We ran r2SCAN+rVV10 on AgLa₂GeSe₅ (Cmc2₁) and found that its number of electrons in occupied 4d states per Ag atom is 9.8, its occupied Ag 4d band centre relative to EF is -4.26 eV, its number of electrons in occupied 5d states per La atom is 1.7, its number of electrons in occupied 4f states per La atom is 0.2, its occupied La 4f band centre relative to EF is -2.46 eV and its number of electrons in occupied 4s states per Ge atom is 1.5.
We ran r2SCAN meta-GGA on Cu₅Ba₂Si₄ (C2/m) and found that its average Bader charge of Ba is 1.24 e, its average Bader charge of Cu is -0.29 e and its average Bader charge of Si is -0.26 e.
We ran r2SCAN meta-GGA on Sc3MgNi4 (R-3m) and found that its density of states at the Fermi energy is 0.63 per eV per atom.
When Au2S (Pn-3m) is calculated with r2SCAN meta-GGA, the cell volume per atom is 24.5 A^3/atom. In the lab, it shows a volume of 21.09 Å³/atom (diffraction).